formula, space group, method, result, experiment
K2CuSi4O10, P21/m, hybrid DFT (HSE06), computed least direct gap 4.64 eV, -
Ce3Pt3InSn2, Amm2, DFT (r2SCAN), nearest neighbours (Pt–Sn) 2.80 Å; nearest neighbours (Pt–In) 2.84 Å; nearest neighbours (Ce–Pt) 3.08 Å, -
cubic Laves phase ZrFe2, -, B3LYP, net magnetic moment 1.3 μB per atom, "saturation moment per atom = 1.153 μB (single crystal, 4.2 K, saturation magnetization)"
tetragonal ZrO2(001)/Cr2O3(0001) heterojunction, -, r2SCAN+rVV10 with HSE06 band edges, valence offset (film less substrate) -1.97 eV; conduction offset (film less substrate) -0.826 eV, -
F3 O1 V1, No. 6, r2SCAN+rVV10, hole density of states mass 6.0 m_e; effective density of valence states at 300 K 3.7e+20 per cm³; distance to the next valence band 0.11 eV, -
La2Si2O7(011)/MgS(100) heterojunction, -, r2SCAN+rVV10 with HSE06 band edges, valence offset (film less substrate) -1.12 eV; conduction offset (film less substrate) 2.00 eV, -
Cd3Zn2Te5, I-4m2, DFT (PBEsol), lowest optical phonon at the zone centre (negative if imaginary) 25.09 cm⁻¹, -
delafossite AgRhO2, No. 166, DFT (r2SCAN), bulk over shear modulus 4.19; longitudinal sound speed 5.23 km/s; transverse sound speed 2.23 km/s; mean sound speed 2.52 km/s; Debye temperature 321 K; minimum lattice thermal conductivity 0.99 W/(m K), -
Al1 In1 Nb1 Se5, No. 2, r2SCAN+rVV10, density 5.36 g/cm³; energy above competing phases 113 meV/atom; cohesive energy 4.13 eV/atom, -
Mo1 Ru4 Y3, No. 123, hybrid DFT (HSE06), volume 18 Å³ per atom, -
Ag1 Sc1 Zn4, No. 191, DFT (r2SCAN), plasma frequency 5.05 eV; rms Fermi velocity 6.03 ×10⁵ m/s; resistivity times mean free path 14.0 ×10⁻¹⁶ Ω m²; lowest plasma frequency 4.73 eV; highest plasma frequency 5.63 eV; resistivity times mean free path along best axis 12.4 ×10⁻¹⁶ Ω m², -
Ni2 Pd2 W1, No. 8, DFT (r2SCAN), mean distance from Pd to its 12 nearest neighbours 2.664 Å; mean distance from Ni to its 12 nearest neighbours 2.646 Å, -